DFT results

Task: estimate the r2SCAN+rVV10 result for Ta3SeI3Br4 in P3m1.
Answer: electron mass (in the ab plane) 4.7 m_e and electron mass (along c) 1.0 m_e

Q: What does r2SCAN give for Ba3B2N4 in P212121?
A: The energy above hull is 0.0 meV/atom, the cohesive energy is 5.41 eV/atom and the density is 4.66 g/cm³.

Task: estimate the r2SCAN result for a Lu5Pb3Ge(131) slab in C2/m.
Answer: surface energy 1.14 J/m²

Q: What does rSCAN give for BaRu2AsP in I4mm?
A: The density of states within about 0.2 eV of the Fermi level is 0.338 states/eV per atom.

Q: What does r2SCAN give for Al2GeO4(OH)2 in C2/c?
A: The mean on site force constant (Al) is 339 N/m, the mean on site force constant (Ge) is 569 N/m, the mean on site force constant (O) is 356 N/m and the mean on site force constant (H) is 279 N/m.

Q: What does r2SCAN give for Al8Sn in I4/mmm?
A: The density of states within about 0.2 eV of the Fermi level is 0.384 states/eV per atom.

Q: What does rVV10 give for ZrSn3Te5Se3 in P1?
A: The bulk modulus is 31 GPa.

Q: What does r2SCAN+rVV10 give for Ag3NbSe2S2 in Cmm2 (300 K)?
A: The frequency below which heat is carried in 100 nm grains (50%) is 25 cm-1 and the frequency below which heat is carried in 100 nm grains (90%) is 52 cm-1.

Task: estimate the r2SCAN result for YMg3Ag4 in P4/mmm.
Answer: shear modulus 28.7 GPa, Young's modulus 75.6 GPa, Poisson ratio 0.32, density 6.23 g/cm³, hydrostatic bulk modulus 69.1 GPa and universal anisotropy index 0.91

Task: estimate the r2SCAN+U result for FeTi3(PO4)6 in R3.
Answer: shear modulus 41.4 GPa, Young's modulus 95.9 GPa, Poisson ratio 0.16, density 2.77 g/cm³, hydrostatic bulk modulus 45.1 GPa and universal anisotropy index 0.90

Task: estimate the r2SCAN+rVV10 result for Ra3SrS4 in Cmmm.
Answer: theoretical least direct gap 2.56 eV and theoretical band gap with spin-orbit coupling 2.34 eV

Task: estimate the the study of doping limits (r2SCAN+rVV10, against HSE06's band edges) result for Mg3ZnTe4 in P-43m.
Answer: n-type doping limit below the conduction-band bottom 0.28 eV

Q: What does r2SCAN give for the (110) surface of WAlB in Cmcm (ending in B over B)?
A: The work function is 4.75 eV.

Q: What does r2SCAN give for Pb3SnSe3Te in Amm2 (-1% biaxial strain in the (001) plane)?
A: The reflectance at 589 nm is 57.17 %, the refractive index at 589 nm is 5.872, the extinction coefficient at 589 nm is 2.760, the refractive index at 193 nm is 0.900 and the extinction coefficient at 193 nm is 1.372.

Task: estimate the PBEsol result for rutile MgF2 in P42/mnm.
Answer: theoretical band gap 6.92 eV
Experiment gives it a band gap of 12.4 eV (reflectance).

Task: estimate the r2SCAN shifted to the HSE06 gap + spin-orbit coupling result for Pb2SnS4 in Cmmm.
Answer: refractive index at 589 nm (along a) 3.72, refractive index at 589 nm (along b) 3.52 and refractive index at 589 nm (along c) 3.41